First-principles data

Task: estimate the DFT-r2SCAN result for cubic Ru4ThSb12 [No. 204].
Answer: formation energy from the elements -0.4 eV per atom

Q: What does DFT-PBE give for tetragonal Pd4Nb5P4 [No. 87]?
A: The magnetic moment is 0.0 μB per atom.

Q: What does DFT-HSE06 give for hexagonal Mn2SeS [No. 194]?
A: The calculated smallest direct gap is 2.96 eV.

Task: estimate the DFT-PBE result for Li3Pt2Bi [P-4m2].
Answer: density 8.46 g/cc, energy above the convex hull of competing phases 253 meV atom⁻¹, cohesive energy 3.37 eV per atom and density of states at the Fermi level 0.42 per eV per atom

In experiments on Na (bcc, Im-3m) at ambient pressure, the linear thermal expansion coefficient is 70.6 10⁻⁶/K (293.15 K).
Task: estimate the DFT-PBEsol result for cubic elemental sodium [No. 229] (at 4 GPa) (remark: doubtful).
Answer: linear CTE α_avg (300 K) 22.98 ppm/K

Task: estimate the DFT-PBEsol result for trigonal cadmium metaarsenate [No. 162] (+1.5% uniaxial strain along [0001]).
Answer: lowest zone-center optical phonon frequency (negative if imaginary) 126.1 1/cm, mean phonon thermal conductivity κph at a temperature of 300 K 9.493 W/(m K), lattice contribution to the thermal conductivity normal to the c axis at room temperature 11.83 W/(m K), lattice thermal conductivity parallel to c (300 K) 4.814 W/(m K) and orientation-averaged phonon thermal conductivity at room temperature for isotopically pure material 9.617 W/(m K)

Q: What does WC give for monoclinic Zn3CdO4 [No. 8]?
A: The formation energy from the elements is -1.4 eV per atom.

Task: estimate the r2SCAN+rVV10 result for USnTe4 [Imm2].
Answer: density 7.14 g/cc, energy above the convex hull of competing phases 31 meV atom⁻¹ and cohesive energy 3.85 eV per atom

In experiments on CaB6 (Pm-3m), the volume is 10.17 Å³/atom (diffraction).
Task: estimate the PET-OMat-S+D3(BJ) (machine-learned potential) result for CaB6 [Pm-3m].
Answer: volume per atom 10 Å3/atom

Q: What does revTPSS give for purple plague (AuAl2) [Fm-3m]?
A: The DOS within ~0.2 eV of EF is 0.295 states/eV per atom and the mean Fermi speed is 11.20 10⁵ m/s.

Q: What does r2SCAN+rVV10 give for monoclinic MgH2F4 [No. 12]?
A: The density is 2.57 g/cc, the energy above the convex hull of competing phases is 19 meV atom⁻¹ and the cohesive energy is 4.03 eV per atom.

Q: What does Boltzmann equation in r2SCAN give for trigonal yttrium oxide sulfide (temperature: 300, grain: 20)?
A: The average κL at room temperature (BTE, r2SCAN) is 15.88 W/(m K), the minimum principal component of κph(300 K) from the BTE at the r²SCAN level is 12.57 W/(m K), the ratio of largest to smallest principal lattice thermal conductivity at room temperature from the phonon Boltzmann equation at the r²SCAN level is 1.40, the average relative linewidth ⟨Γ/ω⟩ at room temperature from the r2SCAN phonon Boltzmann equation is 1.1 %, the coherence fraction κC/(κP + κC) at room temperature from r2SCAN BTE calculations is 1 % and the κL (r2SCAN, T = 300 K, grain size 20 nm) is 5.2 W/(m K).

Q: What does r2SCAN+rVV10 give for Na2US3 [C2/m] (remark: the magnetic order is undecided)?
A: The highest magnetic moment on any atom is 1.93 μB, the net magnetization is 0.17 T, the abs((N_↑ − N_↓)/(N_↑ + N_↓)) at EF is 100 % and the FM stabilisation energy against the most favourable competing order is 0.0 meV per magnetic atom.

Q: What does DFT-r2SCAN give for monoclinic samarium orthovanadate [No. 14] (temperature: 300)?
A: The phonon thermal conductivity κph in the direction where it is highest, from the Boltzmann equation with r2SCAN at room temperature is 2.57 W/(m K), the average lattice thermal conductivity κL at room temperature without isotope scattering (Boltzmann transport equation, r2SCAN) is 2.33 W/(m K), the Γ_4ph/Γ_total of heat-carrying phonons at room temperature (r2SCAN, BTE) is 9 % and the phonon mean free path at 50% cumulative lattice thermal conductivity at room temperature (BTE, r2SCAN) is 11.0 nm.

Q: What does DFT (LDA) give for hexagonal close-packed osmium?
A: The lowest zone-center optical phonon frequency (negative if imaginary) is 170.7 1/cm.

Q: What does AM05 give for PtCuAl [P3m1]?
A: The formation energy from the elements is -0.3 eV per atom.